Calculated properties

[r2SCAN] Fr2AsOCl4F [I4mm], uniaxial ε_[001] = -2.4%, ε_⊥ = 0: theoretical lowest direct band-gap energy E_dir = 2.336 eV
[r2SCAN-L] Zn3S2Te [P3m1]: theoretical lowest direct band-gap energy E_dir = 0.585 eV
[MGGAC] InGaAl2N4 [C2/m], under 12 GPa: theoretical lowest direct band-gap energy E_dir = 3.830 eV
[DD-PBE0] SbO2IF8 [P2_1/c], under 2 GPa: theoretical lowest direct band-gap energy E_dir = 7.225 eV
[DD-r2SCANH] epsilon-Bi2O3 [Pccn]: theoretical lowest direct band-gap energy E_dir = 3.879 eV [experiment: Bi2O3 (β, tetragonal, P-421c): band gap 2.58 eV]
[HSE06] AuBiS2 [R-3m], -0.75% biaxial strain in the (0001) plane: theoretical lowest direct band-gap energy E_dir = 2.358 eV, elastic strain energy = 0.548 meV per atom, mean in-plane stress σ_∥ (positive = tensile) = -0.410 GPa
[PBEsol] BaSrO4 [Cmmm], +0.5% biaxial strain in the (100) plane: theoretical lowest direct band-gap energy E_dir = 2.428 eV
[HSE06] LiCl [F-43m], (110) surface, 7.7 Å film: theoretical lowest direct band-gap energy E_dir = 7.178 eV [experiment: bulk LiCl (Fm-3m): optical gap 8.6 eV (lowest absorption peak)]
[TPSS] ZrTiSnSe6 [P3m1], +1.5% uniaxial strain along [0001] (remark: doubtful: the gap is so narrow that the bands may be crossed or inverted): theoretical lowest direct band-gap energy E_dir = 0.272 eV
[r2SCAN] ordered Rb0.4Na0.6Br(010) surface [C2/m], t_film = 8.9 Å: theoretical lowest direct band-gap energy E_dir = 4.169 eV
[LAK] InAl2BP4 [R3m], on the lattice of InAl2BAs4: theoretical lowest direct band-gap energy E_dir = 0.629 eV
[LDA] zinc-blende cadmium sulfide [F-43m], strained +1.5% in shear between [110] and [001]: theoretical lowest direct band-gap energy E_dir = 0.761 eV [experiment: unstrained CdS (zincblende, F-43m): band gap 2.4 eV (300 K, direct)]